{"compound": "Al2O3 (100) (C2/m) on a ML WSe2 substrate", "method": "r2SCAN+rVV10", "remark": "this method missed its lab check", "cross-plane DC dielectric constant of the film": 8.13}
{"compound": "Ba4Sb2O", "space_group": "I4mm", "method": "r2SCAN+rVV10 and r2SCAN", "maximum thickness-shear electromechanical coupling coefficient k² [%]": 2.6, "highest transverse thin-film piezoelectric coefficient e31,f [C m⁻²]": 0.37, "largest energy harvesting figure of merit e31,f²/ε [GPa]": 0.8}
{"compound": "FeSi-type CoSi", "method": "DFT (PBE)", "bulk modulus B0 [GPa]": 220, "experimental value": "bulk modulus 207 GPa"}
{"compound": "Zn0.8125Mg0.1875Se0.1875Te0.8125/GaSb heterojunction on a (110) GaSb substrate", "method": "HSE06 + spin-orbit coupling", "VBO (first layer relative to the second layer) [eV]": -1.018, "calculated Eg(first layer) [eV]": 1.899, "calculated Eg(second layer) [eV]": 0.593}
{"compound": "ordered In0.5Al0.5Cl3", "space_group": "C2", "method": "PET-MAD-S 1.6+D3(BJ) (machine-learned potential)", "mean atomic volume [Å³ per atom]": 24.3}
{"compound": "RaRhF5", "space_group": "Immm", "method": "DFT (r2SCAN)", "formation enthalpy [eV atom⁻¹]": -2.77}
{"compound": "NbS4", "space_group": "C2/c", "method": "r2SCAN+rVV10 and r2SCAN", "frequency of the most intense IR-active phonon [cm^-1]": 329, "integrated intensity of the strongest infrared absorption band [km/mol]": 164, "total IR intensity [km/mol]": 265, "highest infrared-active longitudinal optical mode frequency [cm^-1]": 535}
{"compound": "K2UO2S2", "space_group": "C2/m", "method": "DFT (r2SCAN)", "electron occupation of the 2p subshell per oxygen atom": 4.4, "occupied O 2p band center relative to the valence band maximum [eV]": -3.46, "electron occupation of the 3p subshell per sulfur atom": 4.7, "occupied S 3p band center relative to the valence band maximum [eV]": -0.90}
{"compound": "C4O6", "space_group": "P21/c", "method": "rev-vdW-DF2", "calculated energy band gap [eV]": 3.49}
{"compound": "Ir4As3Se5", "space_group": "R3", "method": "r2SCAN+rVV10", "mean atomic volume [Å³ per atom]": 17.7}
{"compound": "SmAu3Al7", "space_group": "R-3c", "method": "DFT (r2SCAN)", "interband contribution to ε2 at 3 eV": 22, "interband contribution to ε2 at 5 eV": 7.1}
{"compound": "Mg2TcN3", "space_group": "P-1", "method": "DFT (r2SCAN)", "mean atomic volume [Å³ per atom]": 11.6}